Crystal	Space group	System	Method	Remark	Result	expt.
Bi6HfO8(PO4)2	C2	Hf on Bi's site, site 4c at 0.17 0.5 0.68	DD-RSH-CAM	further charges may be stable	charge-state transition level (+1/0) referenced to the VBM 4.55 eV; charge-state transition level (+1/0) under the CBM 0.42 eV; charge-state transition level (0/-1) referenced to the VBM 4.66 eV; charge-state transition level (0/-1) under the CBM 0.31 eV	-
tetragonal ScCoCuSi$_{2}$	I$\bar{4}$m2	-	DFT (r2SCAN)	-	avg. Bader vol. (Sc) 11.1 Å^3; avg. Bader vol. (Co) 13.7 Å^3; avg. Bader vol. (Cu) 13.3 Å^3; avg. Bader vol. (Si) 16.2 Å^3	-
triclinic Ba$_{2}$BiIrO$_{6}$	P$\bar{1}$	-	DFT (r2SCAN)	-	net spin moment 0.00 μB per atom	-
rhombohedral Ca$_{4}$Pd$_{2}$AgAu	R$\bar{3}$m	-	DFT (r2SCAN)	-	resistivity × MFP, worst axis 13.7 ×10⁻¹⁶ Ω m²	-
trigonal FrRb$_{3}$Na$_{2}$Bi$_{2}$	P3m1	-	r2SCAN+rVV10	-	V/N 44.2 Å^3/atom	-
orthorhombic Mg$_{3}$Hf$_{2}$ZrNi$_{6}$	Immm	-	DFT (PBEsol)	-	V/N 14.5 Å^3/atom	-
hexagonal SnV$_{3}$S$_{6}$	P6$_{3}$/mcm	-	r2SCAN + SOC	-	MAE/V -0.15 MJ/m³; MCA energy -0.062 meV per magnetic atom	-
antiperovskite Mn$_{4}$N	-	-	DFT (r2SCAN)	-	phonon free energy at 50 K 48 meV per atom; phonon free energy at 100 K 46 meV per atom; phonon free energy at 200 K 33 meV per atom; phonon free energy at 298 K 11 meV per atom; phonon free energy at 600 K -96 meV per atom; phonon free energy at 1000 K -296 meV per atom	-
trigonal Fe$_{7}$ZnAl$_{4}$	P$\bar{3}$m1	-	DFT (r2SCAN)	-	E$_{hull}$ 59 meV per atom; crystal binding energy relative to isolated atoms 4.19 eV/atom; volumetric mass density 6.22 g/cc	-
Au3In2Sn	Immm	-	DFT (r2SCAN)	-	imaginary part of the dielectric constant due to interband transitions at 3 eV 4.7; imaginary part of the dielectric constant due to interband transitions at 5 eV 3.4	-
tetragonal BaRh$_{2}$AsP	I4mm	-	DFT (r2SCAN)	-	electric field gradient V$_{zz}$ at As -3.76 ×10²¹ V/m²; quadrupole asymmetry parameter for arsenic 0.00; modulus of the arsenic nuclear quadrupole coupling e²Qq/h 28.2 MHz; highest ν$_{NQR}$(As) 14.1 MHz; electric field gradient V$_{zz}$ at P -2.64 ×10²¹ V/m²; quadrupole asymmetry parameter for phosphorus 0.00	-
triclinic Cu$_{3}$CoF$_{8}$	P1	-	hybrid DFT (HSE06)	-	largest magnitude of the magnetisation integrated over one Co-centred atomic sphere 2.61 Bohr magnetons; largest magnitude of the magnetisation integrated over one Cu-centred atomic sphere 0.84 Bohr magnetons	-
MgNiNpO6	C2/c	-	r2SCAN+U shifted to the HSE06 gap	-	refractive index extrapolated to infinite wavelength 2.43; electronic dielectric constant 5.89; n at 589 nm 2.67; long-wavelength birefringence 0.401; birefringence at 589 nm 0.527; photon energy at which the direct absorption coefficient reaches 1 μm⁻¹ 2.42 eV	-
96.4ZrO$_{2}$–3.6La$_{2}$O$_{3}$ glass (mol%)	-	-	r2SCAN+rVV10	a learned potential made the glass	specific mass 5.57 g/cc	-
Ga2VBr2Cl6	P-3	-	r2SCAN+U+rVV10	-	max. atomic-sphere spin moment m$_{s}$ 2.49 Bohr magnetons	-
orthorhombic AgRhSnS$_{4}$	Imma	-	DFT (r2SCAN)	-	static ε$_{r}$ 13.1	-
tetragonal BaMnAsF	P4/nmm	T = 300 K	DFT (r2SCAN)	-	percentage ratio of third-order to harmonic forces under classical thermal sampling 21; four-phonon percentage of the total scattering rate of heat-carrying phonons 7; percentage contribution of tunneling to thermal conductivity 1	-
A15 Mo$_{3}$Ga	-	(110) slab	DFT (r2SCAN)	-	surface energy 2.86 J/m²	-
hexagonal YSi$_{2}$	-	dilute Pt impurity	DFT (r2SCAN)	it replaces Si; with a chemical potential of 0.0 eV for the replaced atom	ΔH$_{sol}$ (elemental solute reference) -3.42 eV	-
tetragonal FeIn$_{2}$S$_{4}$	I$\bar{4}$2m	-	r2SCAN+rVV10 shifted to the HSE06 gap	-	refractive index extrapolated to infinite wavelength 2.30; electronic dielectric constant 5.30; n at 589 nm 2.43; long-wavelength birefringence 0.053; birefringence at 589 nm 0.070; photon energy at which the direct absorption coefficient reaches 1 μm⁻¹ 2.49 eV	FeIn2S4 (alloy, Fd-3m): electronic permittivity 6.8 (far-infrared reflectivity at room temperature)
Sc2NS	Fd-3m	-	DFT (r2SCAN)	-	plasma frequency along the a axis 3.66 eV; plasma frequency ω$_{p}$ along b 3.66 eV; ħω_p,c 3.66 eV	-
Hf3VMn8	P3m1	-	DFT (r2SCAN)	-	electronic DOS at the Fermi energy 0.47 per eV per atom	-
Rh	Fm-3m	Cr migration by the vacancy mechanism, fcc, on Rh's site, paired with a vacancy of Rh	DFT (r2SCAN)	-	E$_{mig}$ for 3D diffusion 1.71 eV; highest saddle-point energy for solute jumps 1.22 eV; activation energy of diffusion 3.59 eV; E$_{f}$^vac 1.81 eV; solute-vacancy binding energy (positive = attractive) -0.07 eV	-
ScZrRh2	Fm-3m	-	SevenNet-l3i5 (machine-learned potential)	-	lowest zone-centre optic mode frequency (negative when imaginary) 46.28 cm^-1	-